Computed values

NaTi2(AsO4)3 (R-3c, #167) by r²SCAN -> magnitude of e²qQ/h at the Ti site 0.359 MHz, highest pure quadrupole resonance frequency of titanium 0.077 MHz, main component V_zz of the EFG tensor at As 3.25 ×10²¹ V/m², η_Q(As) 0.42, magnitude of e²qQ/h at the As site 24.4 MHz, highest pure quadrupole resonance frequency of arsenic 12.6 MHz
Bi4Ge3O12 (I-43d, #220), geometry: r2SCAN by r2SCAN with independent particles and HSE06's gap, at long wavelengths -> refractive index (RI) 2.01, birefringence δ 0.000; vs experiment: refractive index = 2.15 (quoted scintillator value)
Ho2O3 (C2/m) by r2SCAN shifted to the HSE06 gap (remark: 4f levels left out) -> direct optical absorption onset E_onset at 1 μm⁻¹ 5.92 eV, calculated onset–gap separation (E_onset − E_gap) 0.29 eV, direct optical absorption onset E_onset at 10 μm⁻¹ 6.51 eV, α_dir(589 nm) 0.00 per μm, ideal solar cell efficiency η (thickness L = 0.5 μm, direct absorption) 0.0 %
BNbO4 (F-43m, #216) by MS0 -> enthalpy of formation -2.7 eV atom⁻¹
monoclinic HfO2, Ba(Hf)-Si(Hf) by HSE (remark: some electrons of Si_Hf(-2) may be the host's own) -> binding energy (Fermi level at the conduction band minimum, energy cost of separating the pair) -0.29 eV
AuRhS2 (R-3m, #166) by HSE06+SOC -> undoped Seebeck coefficient at 900 K in the density-of-states scattering model -644 μV/K
alpha-PdBi2 by r²SCAN -> elastic stiffness constant C11 78.8 GPa, elastic stiffness constant C12 38.7 GPa, elastic stiffness constant C13 40.2 GPa, elastic stiffness constant C22 87.6 GPa, elastic stiffness constant C23 47.5 GPa, elastic stiffness constant C33 109 GPa
SrMg6Si2 (P4/mmm, #123) by r²SCAN -> real part of the dielectric function at 633 nm -4.2, imaginary part of the dielectric function at 633 nm 32
PrTi6As7O24 (P1) by r²SCAN -> modulus of rigidity (G) 48 GPa, Young modulus 121 GPa
K4Au2PBi (Amm2) by GGA-PBEsol -> enthalpy of formation -0.4 eV atom⁻¹
In7Te10 (R32, #155) by r2SCAN and r2SCAN+rVV10 (remark: signs depend on the cell's orientation) -> Pockels tensor component r11 (electronic part) -1.66 pm/V, Pockels tensor component r41 (electronic part) 0.00 pm/V
Cd2OF2 (Ibca, #73) by r2SCAN+rVV10 -> density ρ 6.28 g/cc, energy relative to the most stable decomposition products 50 meV atom⁻¹, energy of cohesion 3.45 eV atom⁻¹
BeCdSi2P4 (I-4, #82), T = 600 K by r²SCAN -> upper cut-off frequency enclosing 50% of the integrated spectral thermal conductivity κ(ω) 55 1/cm, upper cut-off frequency enclosing 90% of the integrated spectral thermal conductivity κ(ω) 194 1/cm
TaPd2 on 3C-SiC(001) by r²SCAN -> γ_int 1.67 J m-2
Si36.36O45.45N18.18 glass, Ni(Si), E_F = E_VBM, μ_Ni = E(fcc Ni), μ_Si = E(elemental Si), energies per atom, average over sites by r²SCAN (remark: the same calculation in HSE06 failed its lab check in oxides; a learned potential made the glass) -> E_f (q = 0) 7.27 eV, E_f (q = -1) 7.99 eV, E_f (q = -2) 10.47 eV
(1 1 0) FeCo2Ni2 surface (I4mm, #107), 7.0 Å thick film by r²SCAN -> specific surface energy 2.5 J m-2
La2AuGaTe5 (Cmc21, #36) by r2SCAN+rVV10 -> modulus of rigidity (G) 21.9 GPa, Young modulus 56.4 GPa, Poisson's ratio σ 0.29, density ρ 7.06 g/cc, K 41.7 GPa, elastic anisotropy (universal index) 0.47
MgZrNi2Bi2 (I-42d), (101) surface, ending in Ni over MgBi, from the bulk band edges by r²SCAN -> VBM depth below vacuum 3.9 eV
CuInTe2 (I-42d), Ni substituting for Cu, 1 in 10 by HSE -> substitutional energy 0.0 eV
Ra2Cu2CmNbO8 (P4/mmm, #123) by r2SCAN+U -> main component V_zz of the EFG tensor at Ra 6.91 ×10²¹ V/m², η_Q(Ra) 0.00, main component V_zz of the EFG tensor at Cu -10.9 ×10²¹ V/m², η_Q(Cu) 0.01, magnitude of e²qQ/h at the Cu site 57.8 MHz, highest pure quadrupole resonance frequency of copper 28.9 MHz
cubic Zn2Ti3O8, electrons in the conduction band by HSE06+SOC -> thermopower at 300 K for a doping level of 1e+18 cm⁻³ -477 μV/K, thermopower at 300 K for a doping level of 1e+19 cm⁻³ -282 μV/K, thermopower at 300 K for a doping level of 1e+20 cm⁻³ -114 μV/K
IrNiCuAl (F-43m) by MACE-MPA-0 (machine-learned potential) -> enthalpy of formation -0.4 eV atom⁻¹
InGaAl4P6 (P3m1, #156) by revPBE0 -> calculated E_g^dir 3.106 eV
(11-20) ordered Mg0.25Cd0.5Zn0.25Se surface (P3m1, #156), 4.2 Å thick film by HSE -> calculated E_g^dir 3.360 eV